| crystal | symmetry | case | measured | functional | remark | result |
|---|---|---|---|---|---|---|
| wurtz-stannite AgCd2GaSe4 | Pmn2_1, #31 | - | band gap 1.7 eV (293 K, optical absorption edge) | HSE06 | - | computed band gap 1.50 eV |
| MgRhTeO6 | P-31c | (10-12) surface, ending in 2 O over 2 O and RhTe | - | r2SCAN | - | tensile surface stress averaged over directions 1.3 N/m |
| monoclinic ZrO2 | P2_1/c, #14 | H–C defect pair (H_i–C_O) | - | PBE0 | C_O–H_i(+7) may not be converged; C_O(+6) may not be converged | binding energy (positive if they attract) (C_O(+6) + H_i(+1) → C_O–H_i(+7)) -0.56 eV |
| SrY2F8 | C2, #5 | - | - | HSE12 | - | computed smallest direct gap 9.535 eV |
| KAg2FeV2O8 | P-3, #147 | - | - | HSE06 | - | electronic permittivity 4.40; refractive index 2.10; birefringence 0.027; reflectance below the gap 0.125; electronic polarisability 24.0 Å³ per formula unit |
| TbCo4B | P6/mmm, #191 | - | - | r2SCAN | - | shear modulus 77.4 GPa; Young's modulus 201 GPa; Poisson ratio 0.30; density 9.13 g/cm³; hydrostatic bulk modulus 167 GPa; universal anisotropy index 0.07 |
| orthorhombic Mg2SiO4 (100)/tetragonal Ca4As2O (001) junction | - | - | - | r2SCAN+rVV10 with HSE06 band edges | - | valence offset (film less substrate) -4.05 eV; conduction offset (film less substrate) 0.867 eV |
| α-MgCl2 | R-3m, #166 | - | - | PBEsol+D3(BJ) | - | lowest optical phonon at the zone centre (negative if imaginary) 162.2 cm⁻¹ |
| BaInAlTe4 | P4/nbm, #125 | - | - | r2SCAN+rVV10 | - | volume 37.1 Å³ per atom |
| KBrF6 | R-3m, #166 | conduction electrons | - | r2SCAN with spin–orbit coupling | The electrons are so heavy that they may hop rather than move in bands, which the calculation assumes | Seebeck coefficient at 900 K (doping 1e+18 per cm³) -838 μV/K; Seebeck coefficient at 900 K (doping 1e+19 per cm³) -640 μV/K; Seebeck coefficient at 900 K (doping 1e+20 per cm³) -442 μV/K; Seebeck coefficient at 900 K (doping 1e+21 per cm³) -241 μV/K |
| an amorphous solid of 72.2% SiO2, 27.8% Na2O by moles | - | - | - | r2SCAN+rVV10 | a learned potential made the glass | Cahill-Pohl minimum thermal conductivity at 300 K 0.96 W/(m K); Cahill-Pohl minimum thermal conductivity at high temperature 1.1 W/(m K); longitudinal speed of sound 5.09 km/s; transverse speed of sound 3.01 km/s |
| YCuSnSeS2 | Cmcm | electrons | - | r2SCAN with spin–orbit coupling | The undoped crystal's own electrons and holes change the coefficient by 10 μV/K or more up to 10¹⁸ per cm³ at 900 K, and the second set's often at heavier doping and lower temperature too. Those values hang on the gap, and on giving electrons and holes the same relaxation time. r2SCAN usually makes a gap too narrow | Seebeck coefficient at 600 K (doping 1e+18 per cm³) -639 μV/K; Seebeck coefficient at 600 K (doping 1e+19 per cm³) -441 μV/K; Seebeck coefficient at 600 K (doping 1e+20 per cm³) -245 μV/K; Seebeck coefficient at 600 K (doping 1e+21 per cm³) -76 μV/K |
| Zr3Ti4 | P6_3/m, #176 | - | - | r2SCAN | - | plasma frequency 2.32 eV; rms Fermi velocity 1.89 ×10⁵ m/s; resistivity times mean free path 19.6 ×10⁻¹⁶ Ω m²; lowest plasma frequency 1.98 eV; highest plasma frequency 2.88 eV; resistivity times mean free path along best axis 13.8 ×10⁻¹⁶ Ω m² |
| LiGaTe2 | Pna21 | - | - | r2SCAN+rVV10 | - | density 4.66 g/cm³; energy above competing phases -15 meV/atom; cohesive energy 3.13 eV/atom |
| BaPb3S4 | Pm-3m, #221 | (210) surface | - | r2SCAN+rVV10 | - | surface energy 0.46 J/m² |
| YCo3B2 | P6/mmm | (0001) surface, ending in half a plane of Co over YB2 | - | r2SCAN | - | surface energy 2.49 J/m² |
| LiMgCdF6 | P4_2nm, #102 | - | - | r2SCAN | - | magnetisation 0.11 T; spin polarisation at Fermi level -100 % |
| CaZrAs2 | R-3m, #166 | - | - | r2SCAN | - | bulk modulus 77 GPa |
| FeSi4P4 | P1, #1 | - | - | HSE06 | - | electronic permittivity 13.0; refractive index 3.61; birefringence 0.159; reflectance below the gap 0.320; electronic polarisability 27.4 Å³ per formula unit |
| Ti2Ru3As2 | R3m | - | - | r2SCAN with spin–orbit coupling | The undoped crystal's own electrons and holes change the coefficient by 10 μV/K or more up to 10¹⁸ per cm³ at 600 K and up to 10¹⁹ at 900 K, and the second set's often at heavier doping and lower temperature too. Those values hang on the gap, and on giving electrons and holes the same relaxation time. r2SCAN usually makes a gap too narrow. HSE06 gives these bands a gap of 0.86 eV | undoped carriers of each sign (300 K) 9.4e+14 per cm³; undoped carriers of each sign (600 K) 6.8e+17 per cm³; undoped carriers of each sign (900 K) 9.6e+18 per cm³ |
| Ca3Ga2Al4 | C2/m, #12 | - | - | r2SCAN | - | plasma frequency 2.99 eV; rms Fermi velocity 5.17 ×10⁵ m/s; resistivity times mean free path 30.1 ×10⁻¹⁶ Ω m²; lowest plasma frequency 2.50 eV; highest plasma frequency 3.55 eV; resistivity times mean free path along best axis 21.5 ×10⁻¹⁶ Ω m² |
| tetragonal BiOBr | P4/nmm | neutral O vacancy, 24-atom cell | undoped BiOBr (matlockite, P4/nmm): band gap 2.7 eV (approximate value) | HSE06+D3(BJ) | - | computed widest gap near the Fermi level 2.287 eV; computed gap between filled and empty levels 2.287 eV |
| Hg3CdS4 | P-43m, #215 | - | - | TASK | - | onset of strong absorption (10 per μm) 2.393 eV; reflectance at 589 nm 21.06 %; refractive index at 589 nm 2.633; extinction coefficient at 589 nm 0.379; refractive index at 193 nm 1.823; extinction coefficient at 193 nm 0.659 |
| MnCrI4 | C2/m | - | - | r2SCAN+U+rVV10 | - | mean Bader charge (Mn) 1.21 e; mean Bader charge (Cr) 1.13 e; mean Bader charge (I) -0.59 e |